Task: estimate the DFT-HSE06 result for Tl3YAc2S6 in C2/m.
Answer: calculated minimum direct band gap 2.72 eV, calculated band gap with SOC 2.46 eV and calculated minimum direct band gap with spin-orbit coupling 2.60 eV

Task: estimate the MS2 result for orthorhombic I.
Answer: calculated minimum direct band gap 1.48 eV
Experiment gives I (Cmce) a band gap of 1.3 eV.

Q: What does DFT-HSE06 give for SbAsTe3 in C2/m?
A: The calculated minimum direct band gap is 0.64 eV, the calculated band gap with SOC is 0.35 eV and the calculated minimum direct band gap with spin-orbit coupling is 0.44 eV.

Q: What does DFT-HSE06 give for K2AgF5 in C2/c?
A: The calculated minimum direct band gap is 2.32 eV.

Q: What does DFT-HSE06 give for BaPtOsO6 in P312?
A: The calculated minimum direct band gap is 0.90 eV.

Q: What does DFT-HSE06 give for K3UCl6 in P21/c?
A: The calculated minimum direct band gap is 3.13 eV.

Task: estimate the DFT-HSE06 result for CaFe3O5 in Cmcm.
Answer: calculated minimum direct band gap 1.93 eV

Task: estimate the DFT-HSE06 result for Fe2Se3S in Pm.
Answer: calculated minimum direct band gap 1.99 eV and calculated band gap with SOC 1.60 eV

Task: estimate the DFT-HSE06 result for Rb2RhBr2F4 in I4/mmm.
Answer: calculated minimum direct band gap 1.80 eV

Task: estimate the GW (G0W0@r2SCAN) result for SnTa2O6 in C2/c.
Answer: calculated minimum direct band gap 3.79 eV, QP weight at the VBM 0.79, quasiparticle renormalization factor Z at the CBM 0.80, calculated band gap with SOC 3.71 eV and calculated minimum direct band gap with spin-orbit coupling 3.73 eV

Q: What does DFT-HSE06 give for SrAs2S4 in Cc?
A: The calculated minimum direct band gap is 2.60 eV and the calculated band gap with SOC is 2.46 eV.

Task: estimate the DFT-HSE06 result for K2Mg(H2P2O7)2·2H2O in P-1.
Answer: calculated minimum direct band gap 7.37 eV and calculated band gap with SOC 7.37 eV